DFT results

formula	space group	case	method	remark	result	expt.
B2 FeSi	-	under biaxial strain of +2% in the (111) plane	PET-MAD-S 1.6 (machine-learned potential)	-	softest optical mode frequency at q = 0 (negative if unstable) 300.1 cm-1	-
B2 OsTi	Pm-3m	-	B3LYP	-	V/N 15.0 Å³ per atom	volume 14.47 Å³/atom (diffraction)
Mg₄NiRh	P4/mmm	neutral Mg-on-Rh antisite defect, calculated in a cell of 24 atoms	r2SCAN	-	DOS within ~0.4 eV of EF 0.411 states/eV per atom	-
AlB2-type HfB2	P6/mmm	-	LDA	-	V/N 9.5 Å³ per atom	volume 9.90 Å³/atom (diffraction)
Pd₆RhV₂	C2/m	-	r2SCAN	-	ρλ product along the least favorable axis 16.8 ×10⁻¹⁶ Ω m²	-
AuSe₂Te₃Y₆	C2/m	-	r2SCAN+rVV10	-	bulk modulus K 66 GPa	-
CEuRh₃	Pm-3m	-	r2SCAN	-	Eu 5d PDOS at EF (states/eV/Eu atom) 0.086; Eu 4f PDOS at EF (states/eV/Eu atom) 3.63; Rh 4d PDOS at EF (states/eV/Rh atom) 0.99; C 2p PDOS at EF (states/eV/C atom) 0.039	-
CuSnBi	F-43m	In substituting for Sn, 1 in 8	HSE06	doubtful: it includes the strain energy of another functional's geometry	ΔE_sub -0.18 eV	-
Ba₄Hf₃O₁₀	I4/mmm	(1 0 5) face, top layer a half-occupied layer of Ba₂O, then O	r2SCAN	-	outward relaxation of surface O atoms relative to the slab center -0.29 Å; outward relaxation of surface Ba atoms relative to the slab center -0.32 Å	-
rhombohedral LaAlO₃ (11-20) with an Ag₂O₃ (010) overlayer, coincidence cell 2	-	-	r2SCAN+rVV10 with HSE06 band edges	-	ΔEv (Ag₂O₃ relative to LaAlO₃) -0.0791 eV; ΔEc (Ag₂O₃ relative to LaAlO₃) -3.62 eV	-
S₁₆Sc₁₃	R-3m	-	r2SCAN	-	volumetric mass density 3.17 g cm⁻³; E_hull (compound itself excluded from the hull) 85 meV atom⁻¹; E_coh 5.56 eV atom⁻¹; density of states at the Fermi level 0.42 per eV per atom	-
CaMgTl₂	Fm-3m	-	r2SCAN	-	formation enthalpy -0.33 eV atom⁻¹	-
bixbyite O₃Sc₂	-	N replacing O complexed with interstitial H	HSE06	N_O–H_i(+5) may not be converged	complex binding energy (positive = bound) for Fermi level at the host's own trapped hole's level -0.73 eV	-
Hf₂Pd₄Si₄Zr	C2/m	neutral Pd self-interstitial, 33-atom supercell, elemental reference states	SCAN	doubtful: it includes the strain energy of another functional's geometry	formation energy 2.32 eV	-
Sc5CuAg4	P4/mmm	-	r2SCAN	-	bulk modulus K 90 GPa	-
Mg4Rh3Pd	I4/mmm	-	r2SCAN	metallic, and in good metals electrons carry most of the heat	bulk-to-shear modulus ratio 1.96; vl 5.37 km s⁻¹; vt 2.96 km s⁻¹; mean acoustic wave velocity 3.30 km s⁻¹; Debye temperature TD 399 K; minimum phonon thermal conductivity 1.0 W/(m K)	-
Na6(PO4)2·H2O	C2/c	-	r2SCAN	-	high-frequency dielectric constant ε∞ 2.30; phonon contribution to the static permittivity 5.27; refraction index 1.52; birefringence Δn 0.028; R (below Eg) 0.042; electronic polarizability αe 15.3 Å³ per formula unit	Na6(PO4)2(H2O)1 (phase not stated): refractive index 1.499 (at 589 nm, in the basal plane)
La₂MnO₆Rh	C2/m	-	r2SCAN + SOC	-	m_orb(Rh) for M ∥ b 0.009 μ_B	-
Ge₃Pt₇Si	P-6m2	-	PBEsol	-	formation enthalpy -0.33 eV atom⁻¹	-
EuIn₂Y	P4/mmm	-	r2SCAN	-	ε″ (interband, 0.5 eV) 27; ε″ (interband, 0.75 eV) 41; ε″ (interband, 1 eV) 26; ε″ (interband, 1.25 eV) 24; ε″ (interband, 1.5 eV) 26; ε″ (interband, 2 eV) 25	-
CaHf₄O₂₄P₆	R-3	-	r2SCAN	-	mean phonon frequency ⟨ω⟩ for Ca atoms 165 cm-1; mean phonon frequency ⟨ω⟩ for Hf atoms 165 cm-1; mean phonon frequency ⟨ω⟩ for P atoms 662 cm-1; mean phonon frequency ⟨ω⟩ for O atoms 509 cm-1	-
Ru₅V₂W	Pbam	-	r2SCAN	-	ħω_p (intraband, unscreened) 3.11 eV; minimum principal-axis bare plasma energy ħω_p,min 2.94 eV; lowest plasmon energy 11.15 eV; opaque-surface solar absorptance α_sol 36 %; luminous transmittance T_lum for a 10 nm thin film 7 %; spectral width of the hyperbolic regime 0.00 eV	-
CoNiPd	Imm2	-	HSE06	-	V/N 13.2 Å³ per atom	-
Cl₆FeU	C2/m	-	r2SCAN+U+rVV10 shifted to the HSE06 gap	-	refractive index in the long-wavelength limit 1.84; high-frequency dielectric constant ε∞ 3.38; real refractive index (589 nm) 1.87; Δn (long-wavelength limit) 0.081; birefringence at 589 nm 0.095; Abbe's number 30	-